{"formula": "Sb2TeSe2", "sg": "R3m", "case": "F_{Te}, at the allowed chemical potentials that minimize its formation energy", "xc": "r²SCAN+rVV10 with HSE06 band edges", "energy of formation for net charge +1 with the electron chemical potential at the VBM [eV]": 0.89, "energy of formation for net charge -1 with the electron chemical potential at the VBM [eV]": 1.93}
{"formula": "C3H5LiO4", "sg": "P21/c", "xc": "r²SCAN+rVV10", "B/G ratio": 2.29, "longitudinal sound velocity vL [km/s]": 4.38, "transverse wave speed cT [km/s]": 2.30, "mean sound velocity vm [km/s]": 2.57, "ΘD [K]": 367, "minimum lattice contribution to the thermal conductivity [W m-1 K-1]": 1.1}
{"formula": "WSn4C5", "sg": "P3m1", "xc": "PET-MAD-S 1.6 (machine-learned potential)", "K0 [GPa]": 151}
{"formula": "Li9BiSb2", "sg": "Immm", "xc": "PET-OMAD-S (machine-learned potential)", "isotropic shear modulus μ (Hill approximation) [GPa]": 21.40, "modulus of elasticity (Hill average) [GPa]": 52.22, "largest normal-mode wavenumber at the simulation cell's Brillouin-zone center [cm⁻¹]": 397.0, "alloy formation enthalpy from the Fm-3m parent compounds Li3Sb and Li3Bi [meV per atom]": 1.339, "Poisson's ratio (Voigt–Reuss–Hill average)": 0.220, "longitudinal sound velocity vl (polycrystalline) [km/s]": 3.824}
{"formula": "CaLa2Cu2O6", "sg": "I4/mmm", "xc": "r²SCAN+U", "enthalpy of formation [eV atom⁻¹]": -2.6}
{"formula": "Sr4As2HBr", "sg": "R-3m", "xc": "DFT-PBEsol", "lowest q = 0 optical phonon frequency ν_opt (minus sign if imaginary) [cm⁻¹]": 41.27, "ε∞ (isotropic average)": 6.548, "isotropically averaged refractive index n(λ → ∞)": 2.559}
{"formula": "Na3Ag3Sb2", "sg": "R-3m", "case": "-1% uniaxial strain along [0001]", "xc": "DFT-HSE06", "lowest q = 0 optical phonon frequency ν_opt (minus sign if imaginary) [cm⁻¹]": 41.73}
{"formula": "a-(SnO2)0.621(Al2O3)0.193(In2O3)0.186", "xc": "r²SCAN+rVV10", "remark": "a learned potential made the glass", "mass density [g/cm3]": 5.90}
{"formula": "B8P6SbAs", "sg": "Amm2", "xc": "PET-OMat-S (machine-learned potential)", "enthalpy of formation [eV atom⁻¹]": -0.2}
{"formula": "NaTl2TiCl6", "sg": "P-1", "xc": "r²SCAN+U+rVV10", "AFM ordering temperature (TN) [K]": 1.0, "T_ord (mean field) [K]": 1.3, "asymptotic Curie temperature [K]": -1.5, "bandwidth of spin-wave excitations [meV]": 0.73, "maximum spin-wave velocity [km/s]": 0.58, "slowest magnon speed [km/s]": 0.34}
{"formula": "Fe2In2O7", "sg": "Fd-3m", "xc": "r²SCAN+U", "K0 [GPa]": 198}
{"formula": "Sr3GaO2", "sg": "Pnma", "xc": "DFT-r2SCAN", "ρ [g/cm3]": 4.37, "signed distance to the hull of all other phases (positive above) [meV per atom]": 204, "E_coh per atom [eV atom⁻¹]": 4.26, "density of states at the Fermi level [per eV per atom]": 0.12}
{"formula": "BiInTe2", "sg": "R-3m", "case": "(10-14) surface, ending in BiInTe2 over BiInTe2", "xc": "r²SCAN+rVV10", "E_surf [J m-2]": 0.4}
{"formula": "WNi4Ru", "sg": "Cmmm", "xc": "DFT-r2SCAN", "K0 [GPa]": 261}
{"formula": "Ca3MgIn", "sg": "Cmcm", "xc": "DFT-r2SCAN", "remark": "metallic, and in good metals electrons carry most of the heat", "B/G ratio": 1.48, "longitudinal sound velocity vL [km/s]": 4.40, "transverse wave speed cT [km/s]": 2.62, "mean sound velocity vm [km/s]": 2.90, "ΘD [K]": 273, "minimum lattice contribution to the thermal conductivity [W m-1 K-1]": 0.53}
{"formula": "Ca2ZrTiGe2O10", "sg": "P-1", "case": "calculated at 600 K", "xc": "DFT-r2SCAN", "median MFP of heat-carrying phonons [nm]": 2.8, "median group velocity of heat-carrying phonons [km/s]": 3.1, "median phonon lifetime (heat-carrying modes) [ps]": 0.96}
{"formula": "Ru4NiAl3Ge2", "sg": "C2/m", "xc": "HSE12", "density of electronic states g(E) within roughly 0.4 eV on either side of the Fermi level [states/eV per atom]": 0.124}
{"formula": "Cu2AgAu", "sg": "P2/m", "xc": "DFT (LDA)", "density of electronic states g(E) within roughly 0.2 eV on either side of the Fermi level [states/eV per atom]": 0.297, "mean Fermi velocity ⟨vF⟩ [10⁵ m/s]": 10.31}
{"formula": "RhTaO4", "sg": "I41md", "xc": "DFT-r2SCAN", "remark": "signs depend on the cell's orientation", "piezoelectric polarisation per unit strain, e15 [C m⁻²]": -0.50, "piezoelectric polarisation per unit strain, e31 [C m⁻²]": 0.22, "piezoelectric polarisation per unit strain, e33 [C m⁻²]": 0.73}
{"formula": "InF", "sg": "P4/nmm", "xc": "r²SCAN+rVV10", "a [angstrom]": 3.504, "c [angstrom]": 6.117, "ρ [g/cm3]": 5.917, "average nearest-neighbor distance ⟨dNN⟩ [angstrom]": 2.272, "mean bond length at the In site for 5-fold coordination [angstrom]": 2.570}
{"formula": "Bi2CrGeO8", "sg": "P21/m", "xc": "DFT-r2SCAN", "net spin moment [Bohr magnetons per atom]": 0.0}
{"formula": "CaHg2", "sg": "P6/mmm", "xc": "DFT-r2SCAN", "a-axis thermal pressure coefficient at 300 K [MPa/K]": 3.6, "compressive thermal stress along b per unit temperature rise in a fixed cell at 300 K [MPa/K]": 3.6, "thermal pressure slope ∂Pth/∂T along c at 300 K [MPa/K]": 3.4}
{"formula": "Rb2HgPb", "sg": "Cmcm", "xc": "DFT-r2SCAN", "nearest-neighbour Hg–Pb distance [angstrom]": 2.86, "nearest-neighbour Rb–Hg distance [angstrom]": 3.90}
{"formula": "YMg3Pt2", "sg": "C2/m", "xc": "DFT-r2SCAN", "enthalpy of formation [eV atom⁻¹]": -0.8}
{"formula": "face-centered cubic Ni", "case": "ε_biax = +1.5% in the (110) plane, all other strains zero", "xc": "DFT-r2SCAN", "density of electronic states g(E) within roughly 0.2 eV on either side of the Fermi level [states/eV per atom]": 1.446, "mean Fermi velocity ⟨vF⟩ [10⁵ m/s]": 3.161, "near-EF spin polarization [%]": -80.69, "maximum site-projected spin moment [μB]": 0.768, "lab value": "unstrained Ni (Fm-3m): ordered moment 0.6 μB (for Ni, reduced to saturation at 0 K)"}
{"formula": "B4C", "sg": "Cm", "xc": "DFT-PBEsol", "ε_inf": 7.13}
{"formula": "MnAg3Se4", "sg": "I-42m", "case": "Fe substituting for Mn, 1 in 4", "xc": "DFT-HSE06", "net magnetic moment of the simulation cell (spin only) [μB]": 9.058, "maximum site-projected spin moment [μB]": 3.908}
{"formula": "Fr5AgO2Te", "sg": "P4/mmm", "xc": "r²SCAN+rVV10", "electric field gradient (EFG) Vzz at tellurium nuclei [×10²¹ V/m²]": 0.37, "Te-site field-gradient asymmetry parameter": 0.00}
{"formula": "Zr4NiGe", "sg": "P4/mcc", "xc": "DFT-r2SCAN", "magnitude of the Ni quadrupole coupling constant [MHz]": 8.89, "highest pure quadrupole resonance frequency of nickel [MHz]": 4.44, "electric field gradient (EFG) Vzz at germanium nuclei [×10²¹ V/m²]": 13.4, "Ge-site field-gradient asymmetry parameter": 0.00, "magnitude of the Ge quadrupole coupling constant [MHz]": 63.4, "highest pure quadrupole resonance frequency of germanium [MHz]": 10.6}
{"formula": "La3Y2Se6", "sg": "R-3m", "xc": "r²SCAN+rVV10", "remark": "metallic, and in good metals electrons carry most of the heat", "ρ [g/cm3]": 5.70, "bulk modulus B [GPa]": 41.8, "ΘD [K]": 194, "minimum lattice contribution to the thermal conductivity [W m-1 K-1]": 0.42}
{"formula": "Te", "sg": "Pm-3m", "xc": "DFT-r2SCAN", "density of electronic states g(E) within roughly 0.4 eV on either side of the Fermi level [states/eV per atom]": 0.570}
{"formula": "Zn5SeS4", "sg": "I-4m2", "case": "V_{Zn}, site 4e, (x, y, z) = (0, 0, 0.2), μ limit with the lowest defect E_form", "xc": "r²SCAN with HSE06 band edges", "remark": "further charges may be stable", "energy of formation for net charge +4 with the electron chemical potential at the VBM [eV]": 2.35, "energy of formation for net charge +3 with the electron chemical potential at the VBM [eV]": 1.78, "energy of formation for net charge +2 with the electron chemical potential at the VBM [eV]": 1.60, "energy of formation for net charge 0 with the electron chemical potential at the VBM [eV]": 2.35, "energy of formation for net charge -1 with the electron chemical potential at the VBM [eV]": 2.83, "energy of formation for net charge -2 with the electron chemical potential at the VBM [eV]": 4.18}